First-principles data

crystal	symmetry	system	method	remark	result	experiment
Rb3Ni2PaO6	C2/m	-	r²SCAN+U	-	electrons per atom (filled shells, Rb 4p) 5.9; band centre from the valence band top (filled shells, Rb 4p) -10.75 eV; electrons per atom (filled shells, Ni 3d) 8.2; band centre from the valence band top (filled shells, Ni 3d) -2.85 eV; electrons per atom (filled shells, Pa 6d) 1.7; band centre from the valence band top (filled shells, Pa 6d) -3.32 eV	-
Lu$_3$Ru$_2$Cu intermetallic	P4/mmm, No. 123	-	DFT-r2SCAN	-	wavelength (dip in reflectance) 600 nm; reflectance (dip in reflectance) 46 %	-
BaPdIn intermetallic	C2/m, No. 12	-	DFT-r2SCAN	-	interband ε2 (3 eV) 6.3; interband ε2 (5 eV) 3.6	-
silver copper cobalt fluoride (Ag$_2$CuCoF$_6$)	P2$_1$/c, No. 14	-	r²SCAN+U	-	energy above hull 15 meV/atom; density 6.05 g/cm³	-
iron gallium silicide (Fe$_6$GaSi)	P4/mmm, No. 123	-	DFT-r2SCAN	-	unscreened plasma energy of free electrons 5.79 eV; least unscreened plasma energy over polarisations 5.47 eV; sunlight absorbed by an opaque piece 39 %; daylight through a 10 nm film 25 %; mean interband ε2 from 800 to 2500 nm 23	-
barium lanthanum copper germanide (BaLaCu$_2$Ge$_2$)	P$\bar{3}$m1, No. 164	-	DFT-r2SCAN	-	energy of formation -0.59 eV/atom	-
C$_{22}$H$_{10}$F$_6$	P2$_1$/c, No. 14	-	DFT-HSE06	-	computed band gap 3.11 eV	-
CdBeSi$_2$P$_4$	I$\bar{4}$, No. 82	(110) surface, top layer P, then BeSi, from the bulk band edges	DFT-HSE06	-	surface electron affinity 4.05 eV	-
scandium tin niobium oxide (ScSnNbO$_6$)	P4$_2$nm, No. 102	absolute temperature 300 K	DFT-r2SCAN	-	lattice thermal conductivity 12 W/(m K); isotopically pure lattice thermal conductivity 12 W/(m K); lattice thermal conductivity in 100 nm grains 7.5 W/(m K); lattice thermal diffusivity 4.6 mm²/s; isochoric heat capacity 2.61 MJ/(m³ K); heat capacity weighted anharmonic linewidth percent of frequency 1.9	-
SrAu5	F-43m	-	DFT-r2SCAN	-	field gradient Vzz (Sr) 0.00 ×10²¹ V/m²	-
double perovskite TaYbBa$_2$O$_6$	-	-	DFT-r2SCAN	-	volume 14.8 Å³/atom	volume = 14.77 Å³/atom (diffraction)
3C-SiC	-	$\mathrm{Cr_{i}}$ migration, charge state +1, unpaired electrons: 5	RPA+ on r²SCAN's orbitals	this method missed its lab check	migration barrier (in all three dimensions) 3.09 eV	-